[PBEsol+DMFT at 600 K with a fixed double counting, paramagnetic] TiAu4 [No. 87], double counting: fixed, bands: pbesol, kelvin: 600: DMFT gap in the paramagnetic phase = 0.0 eV, correlation-induced mass enhancement calculated with DMFT = 1.33, coefficient of the T-linear electronic heat capacity per formula unit in DMFT = 9.5 mJ/(mol K²), largest long-lived local moment along one axis in paramagnetic DMFT = 0.38 Bohr magnetons, maximum DMFT instantaneous local moment √⟨m_z²⟩ = 1.69 Bohr magnetons
[DFT-HSE06] chromium disilicide [No. 70], +3.38% [010]/[100] shear strain: calculated lowest direct band-gap energy E_dir = 1.062 eV, median of the optical transition energies = 4.158 eV, E_strained − E_unstrained = 7.909 meV/atom, σ_shear = 6.590 GPa [experimental value: unstrained CrSi2 (P6222): smallest direct gap = 0.67 eV (optical absorption)]
[r²SCAN+rVV10] ordered Mg0.5Cd0.5Se0.5S0.5 [No. 156] (remark: without LO-TO splitting): highest phonon wavenumber at q = 0 (without LO–TO splitting) = 339 cm-1
[r²SCANh] kagome Fe3Sn2 [R-3m]: m_spin(Fe) = 2.95 Bohr magnetons [experimental value: ordered moment = 2.1 μB (single crystal, for Fe, 5 K, saturation magnetization per Fe)]